Electron affinity
- fluorine: 3.40 eV
- neon: no stable anion